{"compound": "YNiRhIn", "space_group": "F4̄3m", "method": "r2SCAN", "volume [Å³/atom]": 17.6}
{"compound": "C₁₈H₁₄N₂", "space_group": "Pc", "method": "r2SCAN+rVV10", "E_hull [meV/atom]": 149, "cohesive energy [eV atom⁻¹]": 5.34, "ρ [g cm⁻³]": 1.32}
{"compound": "BaPt₂Cd₄", "space_group": "P4₂/mnm", "method": "r2SCAN", "reflectance (λ = 450 nm) [%]": 50, "reflectance (λ = 550 nm) [%]": 55, "reflectance (λ = 633 nm) [%]": 65, "reflectance (λ = 650 nm) [%]": 64}
{"compound": "Pb₄CdSe₂Te₃", "space_group": "R3m", "method": "r2SCAN", "calculated E_g [eV]": 0.87}
{"compound": "film of cubic CaTe (100) on rhombohedral MgCO₃ (101̄4)", "method": "r2SCAN+rVV10", "ideal work of separation [J m⁻²]": 0.58, "minimum interfacial distance [Å]": 2.45, "interface dipole [eV]": 0.11}
{"compound": "LiSn₂I₅", "space_group": "C2", "system": "+2% uniaxial deformation along [100]", "method": "HSE12s+SOC", "calculated min. direct gap [eV]": 1.763}
{"compound": "Tl₂Ga₂AlSb₅", "space_group": "R3m", "method": "HSE06", "volume [Å³/atom]": 32.1}
{"compound": "Ti₄Fe₆CoAl", "space_group": "P3̄m1", "method": "r2SCAN", "formation enthalpy [eV atom⁻¹]": -0.26}
{"compound": "TiAlB₄", "space_group": "P6/mmm", "system": "biaxially strained by -3% in the (112̄0) plane", "method": "r2SCAN", "lattice parameter a [Å]": 2.939, "lattice constant c [Å]": 12.67, "ρ [g cm⁻³]": 4.065, "mean nearest-neighbour (NN) spacing [Å]": 1.886, "shortest center-to-vertex distance in the B coordination polyhedron [Å]": 1.688, "maximum first-shell B–neighbour separation r_max [Å]": 1.724}
{"compound": "Cr₂SiBi", "space_group": "Pbcm", "method": "the learned potential PET-OMATPES, at its own relaxed structure and not DFT's", "MLIP-relaxed volume [Å³/atom]": 17.77, "E_f (MLIP energies, MLIP-relaxed geometries) [eV atom⁻¹]": -0.120, "ML-potential decomposition energy (negative if stable, all structures relaxed with the same potential) [meV/atom]": 130}
{"compound": "6H-perovskite Ba₃CoSb₂O₉", "method": "r2SCAN+U", "total magnetic moment per atom [μB per atom]": 0.00, "measured": "saturation moment per atom 0.1293 μB (single crystal, in a saturating field, along c, 1.3 K, pulsed-field magnetization above the 32.8 T saturation field)"}
{"compound": "glassy ZnSnO₃", "system": "Cl interstitial, average over sites", "method": "r2SCAN", "remark": "the same calculation in HSE06 failed its lab check; a learned potential made the glass", "(0/+) defect level above the top of the valence band [eV]": 0.97, "(-/0) defect level above the top of the valence band [eV]": 0.45, "(-/+) defect level above the top of the valence band [eV]": 0.71}
{"compound": "HgAs₂", "space_group": "P3̄m1", "method": "r2SCAN+rVV10", "total magnetic moment per atom [μB per atom]": 0.00}
{"compound": "NiBiTe", "space_group": "P3m1", "method": "PBEsol+DMFT", "maximum dynamically screened moment of a d shell in the paramagnetic state [μB]": 0.046, "max. instantaneous d moment [μB]": 0.972, "quasiparticle mass enhancement": 1.110}
{"compound": "B2 iron monoaluminide", "method": "vdW-DF2", "formation enthalpy [eV atom⁻¹]": -0.33, "measured": "formation enthalpy -50 kJ/mol, or -0.26 eV/atom (thermochemical measurement)"}
{"compound": "Ta₂AlC MAX phase", "space_group": "P6₃/mmc", "method": "MS-PBEl", "density of states within about 0.2 eV of the Fermi energy [states/eV per atom]": 0.338}
{"compound": "UPt", "space_group": "Cmcm", "system": "biaxially strained by +3.6% in the (001) plane", "method": "LDA", "remark": "doubtful: a label or description may not fit the structure that was computed", "highest spin moment of any atom [μB]": 0.303}
{"compound": "Nb₂V₃Mo₃", "space_group": "Immm", "method": "r2SCAN", "unscreened intraband plasma energy [eV]": 6.45, "minimum Drude plasma frequency over polarization directions [eV]": 5.21, "first (lowest) plasmon energy [eV]": 11.25, "negative of the ratio of the real to the imaginary part of the permittivity at 633 nm": 0.17, "absorptance averaged over the solar spectrum in the opaque limit [%]": 32, "luminous transmittance T_lum for a 10 nm thin film [%]": 15}
{"compound": "NaErP4O12", "space_group": "P21/c", "method": "r2SCAN", "remark": "4f levels left out", "E_hull [meV/atom]": 0.0, "ρ [g cm⁻³]": 3.76}
{"compound": "Ga7P2As2Sb3", "space_group": "R3m", "method": "PBEsol", "volume [Å³/atom]": 24.4}
{"compound": "Fr₂LiSbCl₆", "space_group": "Fm3̄m", "method": "r2SCAN+rVV10", "electron occupation of the 5s subshell per antimony atom": 2.0, "antimony 5s band centre (filled states only, valence band top at zero) [eV]": -7.08, "electron occupation of the 5p subshell per antimony atom": 1.9, "electron occupation of the 3p subshell per chlorine atom": 5.6, "chlorine 3p band centre (filled states only, valence band top at zero) [eV]": -2.21}
{"compound": "ZnIn₈Bi₂", "space_group": "Immm", "method": "r2SCAN", "partial DOS of Zn 3d states at E_F per eV and Zn atom": 0.005, "partial DOS of In 5s states at E_F per eV and In atom": 0.13, "partial DOS of In 5p states at E_F per eV and In atom": 0.32, "partial DOS of Bi 6s states at E_F per eV and Bi atom": 0.048, "partial DOS of Bi 6p states at E_F per eV and Bi atom": 0.46}
{"compound": "arsenic dioxide", "space_group": "C2/c", "method": "r2SCAN shifted to the HSE06 gap", "real part of the refractive index for E ∥ b at 589 nm": 2.16, "n(589 nm) at 33° from the a axis": 2.23, "n (λ = 589 nm, E at 19° to c)": 2.35}
{"compound": "aluminum nitride", "space_group": "Fm3̄m", "method": "HSE12", "calculated E_g [eV]": 6.64, "measured": "AlN (2H, P63mc): band gap 6.2 eV (direct)"}
{"compound": "BeSnAsP", "space_group": "Cc", "method": "r2SCAN + spin-orbit coupling", "spin-orbit splitting energy Δ_0 of the valence band [eV]": 0.21, "valence-band spin splitting [meV]": 14, "valence-band spin-splitting constant [eV Å]": 0.44, "conduction-band spin splitting [meV]": 2}
{"compound": "Rh2MnAl", "space_group": "P4/mmm", "method": "v2-sregTM", "total magnetic moment per atom [μB per atom]": 1.02}
{"compound": "Ca₆Sn₂NF", "space_group": "Fm3̄m", "system": "temperature: 600, carriers: holes, doping: 19", "method": "r2SCAN", "effective polar optical phonon energy [meV]": 25, "longitudinal modulus used as AMSET input [GPa]": 108}
{"compound": "La₃AlO", "space_group": "Pm3̄m", "system": "shear strain of +2.25% between the [110] and [001] directions", "method": "r2SCAN", "softest optical mode frequency at q = 0 (negative if unstable) [cm⁻¹]": 89.60}
{"compound": "CsNaWS₄", "space_group": "P2₁/m", "method": "r2SCAN+rVV10", "electric field gradient V_zz at Cs [×10²¹ V/m²]": 4.27, "EFG asymmetry parameter η at the Cs site": 0.96, "size of the Cs NMR quadrupolar coupling C_Q [MHz]": 0.354, "highest Cs NQR frequency [MHz]": 0.068, "electric field gradient V_zz at Na [×10²¹ V/m²]": 0.51, "EFG asymmetry parameter η at the Na site": 0.72}
{"compound": "D019 MoIr₃", "system": "+1.5% uniaxial deformation along [11̄00]", "method": "r2SCAN-L", "density of states within about 0.2 eV of the Fermi energy [states/eV per atom]": 0.655, "strain energy [meV/atom]": 4.600, "uniaxial stress σ (positive in tension) [GPa]": 7.011}
{"compound": "glassy Zn₃₃.₉Hf₁₀.₇O₅₅.₄", "method": "r2SCAN+rVV10", "remark": "a learned potential made the glass; this method failed its lab check; its conductivities tend to be low", "Allen-Feldman thermal conductivity at 600 K [W/m-K]": 0.835}
{"compound": "BaCuCo₂F₈", "space_group": "P1̄", "method": "r2SCAN+U", "elastic constant C44 [GPa]": 23.5, "elastic constant C55 [GPa]": 22.0, "elastic constant C66 [GPa]": 26.4, "elastic constant C14 [GPa]": 4.9, "elastic constant C15 [GPa]": -7.0, "elastic constant C16 [GPa]": 2.2}